Measured properties

## PbFe12O19 (magnetoplumbite (M-type), P63/mmc, 64 atoms per cell, 298 K)
Lab-measured results
unit cell volume: 688.6 Å³

## HfMo2 (Fd-3m, Z = 8, diffraction)
Lab-measured results
unit cell volume: 430.4 Å³

## C5H12Br3GaP (P-1, Z = 2, 120 K, diffraction)
Lab-measured results
unit cell volume: 581.1 Å³

## Gd12InNi6 (Im-3, Z = 2)
Lab-measured results
unit cell volume: 924.9 Å³

## DyGa2 (AlB2 type, P6/mmm, Z = 1, X-ray diffraction)
Lab-measured results
unit cell volume: 62.14 Å³

## CaSi2B2O8 (Pnma, Z = 4, 298 K, diffraction)
Lab-measured results
unit cell volume: 543.5 Å³

## TbOOH (tetragonal, P-421m, 16 atoms per cell)
Lab-measured results
unit cell volume: 173.8 Å³

## BaLiZr2F11 (I4/m, Z = 4, 293 K, diffraction)
Lab-measured results
unit cell volume: 755.3 Å³

## NiTiO3 (ilmenite type, R-3, hexagonal axes, Z = 6)
Lab-measured results
unit cell volume: 303.7 Å³

## ZrNiSi (Pnma, Z = 4, quoted from experiment)
Lab-measured results
unit cell volume: 179.3 Å³

## BaTiO3 (tetragonal, P4mm, Z = 1)
Lab-measured results
unit cell volume: 63.65 Å³

## RbBO2 (R-3c, hexagonal axes, Z = 18, 293 K, diffraction)
Lab-measured results
unit cell volume: 1161 Å³

## AlCuO2 (R-3m, hexagonal axes, Z = 3, powder X-ray diffraction)
Lab-measured results
unit cell volume: 119.7 Å³

## TiSe (Pnma, 8 atoms per cell, X-ray diffraction)
Lab-measured results
unit cell volume: 140.5 Å³

## Zr3AlC2 (312 MAX phase, P63/mmc, 12 atoms per cell, ceramic, XRD)
Lab-measured results
unit cell volume: 192 Å³

## CeIn2Ni (Cmcm, Z = 20, diffraction)
Lab-measured results
unit cell volume: 1762 Å³

## Cs2Li14Tb3O14 (Immm, 66 atoms per cell, diffraction)
Lab-measured results
unit cell volume: 759.1 Å³

## CaAl12O19 (magnetoplumbite, P63/mmc, Z = 2)
Lab-measured results
unit cell volume: 582.8 Å³

## CeSF (P4/nmm, Z = 2, diffraction)
Lab-measured results
unit cell volume: 111.5 Å³

## Hf(BH4)4 (cubic, P-43m, 21 atoms per cell)
Lab-measured results
unit cell volume: 197.8 Å³

## C9H8 (C2/c, Z = 8, 296 K, diffraction)
Lab-measured results
unit cell volume: 1248 Å³

## GdNi9In2 (YNi9In2 type, P4/mbm, 24 atoms per cell)
Lab-measured results
unit cell volume: 327.6 Å³

## MoTe2 (orthorhombic Td, Pmn21, 12 atoms per cell, powder, 100 K, X-ray pair distribution function refinement)
Lab-measured results
unit cell volume: 305.2 Å³

## KNbO3 (P4mm, 5 atoms per cell, diffraction)
Lab-measured results
unit cell volume: 64.88 Å³

## CuInSe2 (chalcopyrite, I-42d, Z = 4)
Lab-measured results
unit cell volume: 388 Å³

## Li8Ce7Ge10 (Cmmm, Z = 2, 200 K, diffraction)
Lab-measured results
unit cell volume: 1039 Å³

## SmOCl (tetragonal layered, DyOCl-type, P4/nmm, Z = 2, 300 K, powder X-ray diffraction)
Lab-measured results
unit cell volume: 106.9 Å³

## NbIr (P4/mmm, Z = 1, diffraction)
Lab-measured results
unit cell volume: 31.33 Å³

## MoC (B1, Fm-3m, 8 atoms per cell)
Lab-measured results
unit cell volume: 77.31 Å³

## PrNi2 (Fd-3m, Z = 8, diffraction)
Lab-measured results
unit cell volume: 384.2 Å³

## LaMn2Ge2 (ThCr2Si2-type tetragonal, I4/mmm, Z = 2, 300 K, powder XRD)
Lab-measured results
unit cell volume: 193.3 Å³

## NaMg3Al6B3Si6O27(OH)4 (dravite (tourmaline), R3m, hexagonal axes, Z = 3, 298 K, X-ray diffraction)
Lab-measured results
unit cell volume: 1578 Å³